Simulation summary

According to DFT-HSE06, UCaTlBr6 (space group P-31c) has a calculated least direct gap of 3.03 eV.

According to r2SCAN+rVV10, C15H15N5O2 (space group P-1) has a hole mass (at 10° from [1−1−1]) of 2.5 m_e, a hole mass (at 19° from the normal to the bc plane) of 13 m_e and a hole mass (at 15° from [01−1]) of 26 m_e.

At the r2SCAN with HSE06 band edges level, CuS on GaN(0001) (remark: this method failed its lab check) shows an electron barrier of 0.67 eV and a hole barrier of 2.48 eV.

According to DFT-r2SCAN, alpha′-V2NaO5 has a calculated band gap of 0.87 eV. In the lab, V2NaO5 (Pmmn) shows an optical gap of 0.9 eV (single crystal, 300 K, ellipsometry).

At the DFT-PBEsol level, CsVS3 (space group C2221) shows an energy of formation of -1.04 eV/atom.

According to r2SCAN+SOC, holes in ZnLa6Ge2S14 (space group P3) has a Seebeck coefficient at 900 K (doping 1e+18 per cm³) of 758 μV/K, a Seebeck coefficient at 900 K (doping 1e+19 per cm³) of 560 μV/K, a Seebeck coefficient at 900 K (doping 1e+20 per cm³) of 364 μV/K and a Seebeck coefficient at 900 K (doping 1e+21 per cm³) of 184 μV/K.

At the r2SCAN, against HSE06's band edges level, a manganese substitutional on silicon (Mn_Si) in SiB3 (space group Imma) shows a defect's acceptor level, above the valence-band top of 1.55 eV and a defect's deepest level, from the nearer band edge of 0.63 eV.

At the DFT-r2SCAN level, Al2ZnMgSc4 (space group R-3m) shows a plasma frequency of 2.98 eV, a rms Fermi velocity of 3.31 ×10⁵ m/s, a resistivity times mean free path of 20.0 ×10⁻¹⁶ Ω m², a lowest plasma frequency of 2.89 eV, a highest plasma frequency of 3.14 eV and a resistivity times mean free path along best axis of 19.2 ×10⁻¹⁶ Ω m².

According to DFT-PBEsol, BaCu2HfS4 (space group I222) (+2.4% uniaxial strain along [100]) has a volume of 22.8 Å³/atom.

At the r2SCAN+U level, Ba3Cr2MoO9 (space group P63/mmc) (at 600 K) shows a lattice thermal conductivity of 3.3 W/(m K), an isotopically pure lattice thermal conductivity of 3.3 W/(m K), a lattice thermal conductivity in 100 nm grains of 2.5 W/(m K), a lattice thermal diffusivity of 1.1 mm²/s, an isochoric heat capacity of 2.95 MJ/(m³ K) and a heat capacity weighted anharmonic linewidth percent of frequency of 2.9.

According to revPBE+D3, spinel Cr2CdO4 (space group Fd-3m) (remark: of the electrons alone, at long wavelengths) has a refractive index of 2.45 and a birefringence of 0.000.

At the optB88-vdW level, AlWTi (space group I4mm) shows an elastic constant C44 of 85.27 GPa.

At the WC level, TiPd2 (space group I4/mmm) (-1.5% uniaxial strain along [100]) shows a density of states within about 0.2 eV of the Fermi level of 0.674 states/eV per atom and a mean Fermi velocity of 3.322 10⁵ m/s.

According to DFT-HSE06, Np3URb4S8 (space group R-3m) has a calculated band gap of 0.75 eV.

At the DFT (LDA) level, the (110) surface of MnCo4Ga5 (space group P4/mmm) (7.9 Å film) shows a density of states within about 0.2 eV of the Fermi level of 0.853 states/eV per atom, a spin polarisation near the Fermi level of -2.87 % and a largest spin moment on one atom of 3.126 μB.

According to r2SCAN+SOC, holes in CuBiSe2 (space group Pnma) (remark: The undoped crystal's own electrons and holes change the coefficient by 10 μV/K or more up to 10¹⁹ per cm³ at 600 K and up to 10²⁰ at 900 K, and the second set's often at heavier doping and lower temperature too. Those values, of which some even have their sign reversed, hang on the gap, and on giving electrons and holes the same relaxation time. r2SCAN usually makes a gap too narrow) has a Seebeck coefficient at 600 K (doping 1e+18 per cm³) of -178 μV/K, a Seebeck coefficient at 600 K (doping 1e+19 per cm³) of 116 μV/K, a Seebeck coefficient at 600 K (doping 1e+20 per cm³) of 300 μV/K and a Seebeck coefficient at 600 K (doping 1e+21 per cm³) of 134 μV/K.

According to GAM, Ni2ScLa (space group Amm2) has a volume of 20.4 Å³/atom.

According to r2SCAN+rVV10, melt-quenched amorphous Bi0.5Pb0.36Zr0.14O1.39 (remark: a learned potential made the glass; the cells have voids) has a Cahill-Pohl minimum thermal conductivity at 300 K of 0.39 W/(m K), a Cahill-Pohl minimum thermal conductivity at high temperature of 0.39 W/(m K), a longitudinal speed of sound of 2.43 km/s and a transverse speed of sound of 1.34 km/s.

At the DFT-HSE06 level, NaFe2Mo3O12 (space group P-1) shows a calculated least direct gap of 0.96 eV.

According to r2SCAN+rVV10, Bi3Sr (space group C2/m) has an energy of formation of -0.51 eV/atom.

According to DFT-HSE06, Hg2CdZn3Se4Te2 (space group Cm) has a calculated band gap of 0.29 eV.

At the r2SCAN+U level, VSr2O4 (space group Pna21) shows a density of 4.67 g/cm³.

At the DFT-HSE06 level, holes in PbCuHo (space group P63mc) shows a highest power factor over relaxation time (300 K) of 0.022 ×10¹⁰ W/(m K² s), a highest power factor over relaxation time (600 K) of 0.11 ×10¹⁰ W/(m K² s) and a highest power factor over relaxation time (900 K) of 0.23 ×10¹⁰ W/(m K² s).

According to r2SCAN+rVV10 with HSE06 band edges, Fm-3m PrH2(111) on R-3m KNdTe2(0001), fit 2 (remark: this method failed a lab check: a barrier's change between two metals on one substrate; 4f levels left out) has an electron barrier of 1.33 eV and a hole barrier of 0.263 eV.

According to DFT-r2SCAN, Ag3Mg9Sr (space group C2/m) has a colour CIELAB (L*) of 90, a colour CIELAB (a*) of 0.00, a colour CIELAB (b*) of 2 and a colour CIELAB (C*) of 2.

According to r2SCAN shifted to the HSE06 gap, HgAgPS3 (space group Cc) has a refractive index at long wavelengths of 2.75, an electronic permittivity of 7.54, a refractive index at 589 nm of 3.09, a birefringence at long wavelengths of 0.239, a birefringence at 589 nm of 0.367 and an onset of direct absorption at 1 per μm of 2.41 eV.

According to rMS-RPBEl, In4P3Sb (space group P3m1) has an energy of formation of -0.13 eV/atom.

At the r2SCAN+rVV10 with HSE06 band edges level, interstitial Cl in HgCd3Cl8 (space group R-3m) (in equilibrium with the phases into which the crystal would decompose) shows a formation energy with Fermi level in mid gap of 2.58 eV.

According to r2SCAN+rVV10 and r2SCAN, V2PbO6 (space group C2/m) has a hole Frohlich coupling of 5.65 and a mean longitudinal polar phonon of 52 meV.

At the DFT-HSE06 level, MoRa2F8 (space group C2/m) shows a sizes of the largest moments within atomic spheres (Mo) of 1.08 μB.

According to r2SCAN+rVV10, Pd2Ba6I3Br (space group C2/m) has a volume of 40.1 Å³/atom.

At the r2SCAN+rVV10 level, KTe2 (space group I4/mmm) shows a density of 4.36 g/cm³, an energy above competing phases of 48 meV/atom, a cohesive energy of 2.63 eV/atom and a states at Fermi level of 0.29 per eV per atom.